composition & method & conventional cell volume [Å³] \\
\hline
TaO (Fm-3m, 8 atoms per cell, diffraction) & experiment & 86 \\
Cs2Hg6S7 (P42nm, 30 atoms per cell, 215 K, diffraction) & experiment & 828 \\
RbAgSe4 (P212121, 24 atoms per cell, diffraction) & experiment & 697 \\
Fe2NiAl (inverse Heusler, Hg2CuTi type, F-43m, Z = 4, XRD refinement) & experiment & 193 \\
YPt3 (Pm-3m, 4 atoms per cell, X-ray diffraction) & experiment & 67 \\
ZnH2O2 (P212121, Z = 4, 120 K, diffraction) & experiment & 213 \\
Li2ZrF6 (P-31m, Z = 1, diffraction) & experiment & 100 \\
LaB6 (cubic, Pm-3m, 7 atoms per cell) & experiment & 72 \\
LuCrO4 (I41/amd, Z = 4, diffraction) & experiment & 305 \\
MnInCu2 (Fm-3m, Z = 4, diffraction) & experiment & 237 \\
Ti3GeC2 (P63/mmc, Z = 2, powder X-ray diffraction) & experiment & 147 \\
Pa (body-centred tetragonal, I4/mmm, 2 atoms per cell, 293 K) & experiment & 50 \\